With GGA-PBEsol, we obtain for TaVC$_{2}$ [Pmmn, no. 59] a lowest optical phonon frequency at Γ (imaginary shown as negative) of 123.2 cm^-1, a mean linear thermal expansivity at 300 K of 6.283 ×10⁻⁶ K⁻¹, a Grüneisen parameter at 300 K of 2.012, a heat capacity at constant pressure (300 K) of 73.84 J/(mol K) and a S_298.15 of 72.96 J/(mol K). With GGA-PBEsol, we obtain for GaAl$_{2}$P$_{2}$N [Imm2, no. 44] a lowest optical phonon frequency at Γ (imaginary shown as negative) of 105.1 cm^-1, a mean linear thermal expansivity at 300 K of 3.887 ×10⁻⁶ K⁻¹, a Grüneisen parameter at 300 K of 0.622, a heat capacity at constant pressure (300 K) of 121.02 J/(mol K) and a S_298.15 of 125.34 J/(mol K). Calculations on monoclinic HfO$_{2}$ with r²SCAN yield a lowest optical phonon frequency at Γ (imaginary shown as negative) of 116.0 cm^-1, a mean linear thermal expansivity at 300 K of 5.450 ×10⁻⁶ K⁻¹, a Grüneisen parameter at 300 K of 1.217, a heat capacity at constant pressure (300 K) of 56.34 J/(mol K) and a S_298.15 of 54.18 J/(mol K). Measurements on HfO2 (P21/c) find a linear thermal expansion coefficient of 6.5 10⁻⁶/K (monoclinic, 273 to 673 K), a heat capacity of 60.3 J/(mol K) (298.15 K, evaluated compilation) and a standard entropy of 14.18 cal/(mol K) (monoclinic, 298 K). Calculations on B33 HfNi [Cmcm] with PET-OMAD-S (machine-learned potential) yield a lowest optical phonon frequency at Γ (imaginary shown as negative) of 99.29 cm^-1, a mean linear thermal expansivity at 300 K of 9.556 ×10⁻⁶ K⁻¹, a Grüneisen parameter at 300 K of 1.655, a heat capacity at constant pressure (300 K) of 48.50 J/(mol K) and a S_298.15 of 73.96 J/(mol K). With r²SCAN, we obtain for In$_{2}$SbBi [I$\bar{4}$2d, no. 122] a lowest optical phonon frequency at Γ (imaginary shown as negative) of 30.18 cm^-1, a mean linear thermal expansivity at 300 K of 5.361 ×10⁻⁶ K⁻¹, a Grüneisen parameter at 300 K of 0.585, a heat capacity at constant pressure (300 K) of 97.48 J/(mol K) and a S_298.15 of 188.16 J/(mol K). With GGA-PBEsol, we obtain for Al$_{2}$B$_{3}$N$_{4}$P [Imm2, no. 44] a lowest optical phonon frequency at Γ (imaginary shown as negative) of 210.6 cm^-1, a mean linear thermal expansivity at 300 K of 3.143 ×10⁻⁶ K⁻¹, a Grüneisen parameter at 300 K of 0.865, a heat capacity at constant pressure (300 K) of 136.7 J/(mol K) and a S_298.15 of 89.88 J/(mol K). Calculations on cubic Li$_{2}$S with LDA yield a lowest optical phonon frequency at Γ (imaginary shown as negative) of 355.4 cm^-1, a mean linear thermal expansivity at 300 K of 20.36 ×10⁻⁶ K⁻¹, a Grüneisen parameter at 300 K of 1.199, a heat capacity at constant pressure (300 K) of 62.82 J/(mol K) and a S_298.15 of 56.70 J/(mol K). Experimentally, it has a standard entropy of 61 J/(mol K) (298 K). Calculations on SrSn$_{2}$As$_{2}$ [R$\bar{3}$m, no. 166] with GGA-PBEsol yield a lowest optical phonon frequency at Γ (imaginary shown as negative) of 64.08 cm^-1, a mean linear thermal expansivity at 300 K of 13.06 ×10⁻⁶ K⁻¹, a Grüneisen parameter at 300 K of 1.228, a heat capacity at constant pressure (300 K) of 122.90 J/(mol K) and a S_298.15 of 209.30 J/(mol K). With r²SCAN, we obtain for Pb$_{3}$SeTe$_{2}$ [P$\bar{3}$m1, no. 164] a lowest optical phonon frequency at Γ (imaginary shown as negative) of 20.45 cm^-1, a mean linear thermal expansivity at 300 K of 25.00 ×10⁻⁶ K⁻¹, a basal-plane linear expansion coefficient α$_{⊥}$ at 300 K of 25.80 ×10⁻⁶ K⁻¹, an α$_{c}$ at 300 K of 23.42 ×10⁻⁶ K⁻¹, a Grüneisen parameter at 300 K of 2.715 and a heat capacity at constant pressure (300 K) of 157.08 J/(mol K). Calculations on CuAl2-type Ta2Ni [I4/mcm] with PET-OMAD-S (machine-learned potential) yield a lowest optical phonon frequency at Γ (imaginary shown as negative) of 96.09 cm^-1, a mean linear thermal expansivity at 300 K of 8.046 ×10⁻⁶ K⁻¹, a basal-plane linear expansion coefficient α$_{⊥}$ at 300 K of 8.700 ×10⁻⁶ K⁻¹, an α$_{c}$ at 300 K of 6.739 ×10⁻⁶ K⁻¹, a Grüneisen parameter at 300 K of 1.868 and a heat capacity at constant pressure (300 K) of 72.27 J/(mol K). With r²SCAN, we obtain for TaRu2Ti [Fm-3m] a lowest optical phonon frequency at Γ (imaginary shown as negative) of 165.5 cm^-1, a mean linear thermal expansivity at 300 K of 7.096 ×10⁻⁶ K⁻¹, a Grüneisen parameter at 300 K of 2.021, a heat capacity at constant pressure (300 K) of 97.44 J/(mol K) and a S_298.15 of 131.12 J/(mol K). Calculations on ScNbO4 [C2/m] with GGA-PBEsol yield a lowest optical phonon frequency at Γ (imaginary shown as negative) of 82.11 cm^-1, an average high-frequency dielectric constant of 4.677, a mean linear thermal expansivity at 300 K of 2.120 ×10⁻⁶ K⁻¹, a Grüneisen parameter at 300 K of 0.453, a heat capacity at constant pressure (300 K) of 113.40 J/(mol K) and a S_298.15 of 110.88 J/(mol K). With r²SCAN, we obtain for Ta$_{3}$Mo$_{5}$ [Im$\bar{3}$m, no. 229] a lowest optical phonon frequency at Γ (imaginary shown as negative) of 141.8 cm^-1, a mean linear thermal expansivity at 300 K of 5.157 ×10⁻⁶ K⁻¹, a Grüneisen parameter at 300 K of 1.613, a heat capacity at constant pressure (300 K) of 191.04 J/(mol K) and a S_298.15 of 246.24 J/(mol K). With PET-OMAD-S (machine-learned potential), we obtain for hexagonal close-packed Pb (initialized in the C2/m phase) a lowest optical phonon frequency at Γ (imaginary shown as negative) of 20.76 cm^-1, a mean linear thermal expansivity at 300 K of 34.88 ×10⁻⁶ K⁻¹, a basal-plane linear expansion coefficient α$_{⊥}$ at 300 K of 36.25 ×10⁻⁶ K⁻¹, an α$_{c}$ at 300 K of 32.13 ×10⁻⁶ K⁻¹, a Grüneisen parameter at 300 K of 3.010 and a heat capacity at constant pressure (300 K) of 27.19 J/(mol K). In experiments on Pb (Fm-3m), the linear thermal expansion coefficient is 29 10⁻⁶/K (293 K, selected literature value), the linear thermal expansion coefficient is 29 10⁻⁶/K (at STP), the Grüneisen parameter is 2.73 (298 K, from thermal expansion data) and the heat capacity is 26.7 J/(mol K). In experiments on Pb (fcc, Fm-3m), the linear thermal expansion coefficient is 29 10⁻⁶/K (273 to 373 K). Calculations on NbRhCo2 [P4/mmm] with GGA-PBEsol yield a lowest optical phonon frequency at Γ (imaginary shown as negative) of 159.5 cm^-1, a mean linear thermal expansivity at 300 K of 7.987 ×10⁻⁶ K⁻¹, a Grüneisen parameter at 300 K of 2.028, a heat capacity at constant pressure (300 K) of 96.32 J/(mol K) and a S_298.15 of 114.60 J/(mol K). With r²SCAN, we obtain for pyrite-type RuTe$_{2}$ a lowest optical phonon frequency at Γ (imaginary shown as negative) of 104.8 cm^-1, a mean linear thermal expansivity at 300 K of 7.587 ×10⁻⁶ K⁻¹, a Grüneisen parameter at 300 K of 1.556, a heat capacity at constant pressure (300 K) of 71.64 J/(mol K) and a S_298.15 of 97.74 J/(mol K). Experimentally, it has a heat capacity of 72.42 J/(mol K) (powder, 298.15 K, adiabatic calorimetry) and a standard entropy of 94.95 J/(mol K) (powder, 298.15 K, adiabatic calorimetry). With r²SCAN, we obtain for Ba2CaSe3 [P-3m1] a lowest optical phonon frequency at Γ (imaginary shown as negative) of 63.01 cm^-1, a mean linear thermal expansivity at 300 K of 13.93 ×10⁻⁶ K⁻¹, a basal-plane linear expansion coefficient α$_{⊥}$ at 300 K of 14.15 ×10⁻⁶ K⁻¹, an α$_{c}$ at 300 K of 13.51 ×10⁻⁶ K⁻¹, a Grüneisen parameter at 300 K of 1.445 and a heat capacity at constant pressure (300 K) of 148.44 J/(mol K). With r²SCAN, we obtain for ZrAuIn [F$\bar{4}$3m, no. 216] a lowest optical phonon frequency at Γ (imaginary shown as negative) of 153.9 cm^-1, a mean linear thermal expansivity at 300 K of 8.343 ×10⁻⁶ K⁻¹, a Grüneisen parameter at 300 K of 1.688, a heat capacity at constant pressure (300 K) of 72.84 J/(mol K) and a S_298.15 of 112.74 J/(mol K). With GGA-PBEsol, we obtain for GaAl$_{2}$Sb$_{3}$ [C222, no. 21] a lowest optical phonon frequency at Γ (imaginary shown as negative) of 54.81 cm^-1, a mean linear thermal expansivity at 300 K of 4.678 ×10⁻⁶ K⁻¹, a Grüneisen parameter at 300 K of 0.566, a heat capacity at constant pressure (300 K) of 139.02 J/(mol K) and a S_298.15 of 210.30 J/(mol K). With PET-OMAD-S (machine-learned potential), we obtain for LuSi$_{2}$NbO$_{8}$ [I$\bar{4}$m2, no. 119] a lowest optical phonon frequency at Γ (imaginary shown as negative) of 135.3 cm^-1, a mean linear thermal expansivity at 300 K of 2.409 ×10⁻⁶ K⁻¹, a Grüneisen parameter at 300 K of 0.561, a heat capacity at constant pressure (300 K) of 207.0 J/(mol K) and a S_298.15 of 189.6 J/(mol K). Calculations on ScAlN$_{2}$ [P3m1, no. 156] with GGA-PBEsol yield a lowest optical phonon frequency at Γ (imaginary shown as negative) of 208.8 cm^-1, a mean linear thermal expansivity at 300 K of 3.366 ×10⁻⁶ K⁻¹, a Grüneisen parameter at 300 K of 0.678, a heat capacity at constant pressure (300 K) of 69.12 J/(mol K) and a S_298.15 of 56.28 J/(mol K). With PET-OMAD-S (machine-learned potential), we obtain for TiSi$_{2}$C$_{3}$ [P3m1, no. 156] a lowest optical phonon frequency at Γ (imaginary shown as negative) of 124.5 cm^-1, a mean linear thermal expansivity at 300 K of 2.379 ×10⁻⁶ K⁻¹, a basal-plane linear expansion coefficient α$_{⊥}$ at 300 K of 3.324 ×10⁻⁶ K⁻¹, an α$_{c}$ at 300 K of 0.489 ×10⁻⁶ K⁻¹, a Grüneisen parameter at 300 K of 0.590 and a heat capacity at constant pressure (300 K) of 92.88 J/(mol K). With PET-OMAD-S (machine-learned potential), we obtain for CaAl$_{2}$C$_{2}$ [P$\bar{3}$m1, no. 164] a lowest optical phonon frequency at Γ (imaginary shown as negative) of 198.0 cm^-1, a mean linear thermal expansivity at 300 K of 7.873 ×10⁻⁶ K⁻¹, a basal-plane linear expansion coefficient α$_{⊥}$ at 300 K of 5.330 ×10⁻⁶ K⁻¹, an α$_{c}$ at 300 K of 12.96 ×10⁻⁶ K⁻¹, a Grüneisen parameter at 300 K of 1.233 and a heat capacity at constant pressure (300 K) of 92.50 J/(mol K). Calculations on MgSO$_{4}$ [Cmcm, no. 63] (under 7.5 GPa) with PET-OMAD-S (machine-learned potential) yield a lowest optical phonon frequency at Γ (imaginary shown as negative) of 150.4 cm^-1, a mean linear thermal expansivity at 300 K of 6.083 ×10⁻⁶ K⁻¹, a Grüneisen parameter at 300 K of 0.739, a heat capacity at constant pressure (300 K) of 93.54 J/(mol K) and a S_298.15 of 81.48 J/(mol K). In the lab, MgSO4 (Cmcm) at ambient pressure shows a linear thermal expansion coefficient of 12.5 10⁻⁶/K (300 K, neutron powder diffraction). In the lab, MgSO4 (orthorhombic) at ambient pressure shows a standard entropy of 91.6 J/(mol K) (298 K). In the lab, MgSO4 (phase not stated) at ambient pressure shows a heat capacity of 23.06 cal/(mol K) (298 K).